Simulation summary

CoNi2Pd [P4/mmm], -2% (001) biaxial strain | EAM (force field) | volume per atom 12 Å3/atom
NaCrF4 [P2_1/c] | r2SCAN+U | volume per atom 12 Å3/atom
Pb7S2Se2Te3 [C2/m] | LDA | volume per atom 29 Å3/atom
Sc2AlN3 [C2/c] | r2SCAN | volume per atom 10 Å3/atom
zinc-blende MgSe [F-43m] | PET-OMAD-S (machine-learned potential) | volume per atom 26 Å3/atom
Mg3HgN2O [P4/mmm] | HSE06 | volume per atom 12 Å3/atom
Nb14RhZn [Cmmm] | r2SCAN | volume per atom 17 Å3/atom
IrSbTe [P2_13] | r2SCAN | volume per atom 22 Å3/atom
NbTa5C6 [P-3m1] | PBEsol | volume per atom 11 Å3/atom
Y2SiGe3 [C2221] | r2SCAN | volume per atom 21 Å3/atom
V2Tl [I4/mmm] | rSCAN | volume per atom 16 Å3/atom
RbAuPo [P6_3/mmc] | r2SCANh | volume per atom 36 Å3/atom
MgBe2Zn2S5 [R3m] | HSE06 | volume per atom 18 Å3/atom
cattierite (cobalt disulphide) | r2SCANh | volume per atom 14 Å3/atom; vs experimental value: volume 14.16 Å³/atom (295 K, diffraction)
In2PbGeTe2 [Cm], +2% (001) biaxial strain | rVV10 | volume per atom 37 Å3/atom
Mn2Co3In [Cmmm] | PBEsol | volume per atom 12 Å3/atom
C15 ScIr2 | revPBE | volume per atom 17 Å3/atom; vs experimental value: volume 16.53 Å³/atom (diffraction)
La2Ir2Ag [Immm] | PET-OMat-S (machine-learned potential) | volume per atom 23 Å3/atom
Co2NiAl [Fm-3m], uniaxial [111] strain of +0.8% | MEAM (force field) | volume per atom 11 Å3/atom
CdRhF5 [C2/c] | r2SCAN | volume per atom 14 Å3/atom
NiAs-type titanium monosulphide | r2SCAN | volume per atom 15 Å3/atom; vs experimental value: volume 15.18 Å³/atom (diffraction)
ZrCu2In [Fm-3m], external pressure of 4 GPa | PET-OMAD-S (machine-learned potential) | volume per atom 15 Å3/atom; vs experimental value: ZrCu2In (Fm-3m) at ambient pressure: volume 16.15 Å³/atom (diffraction)
Tb4GaSbS9 [Aea2] | LDA | volume per atom 21 Å3/atom; vs experimental value: volume 21.94 Å³/atom (293 K, diffraction)
PdSe2I6 [P-1], at 4 GPa | LDA | volume per atom 29 Å3/atom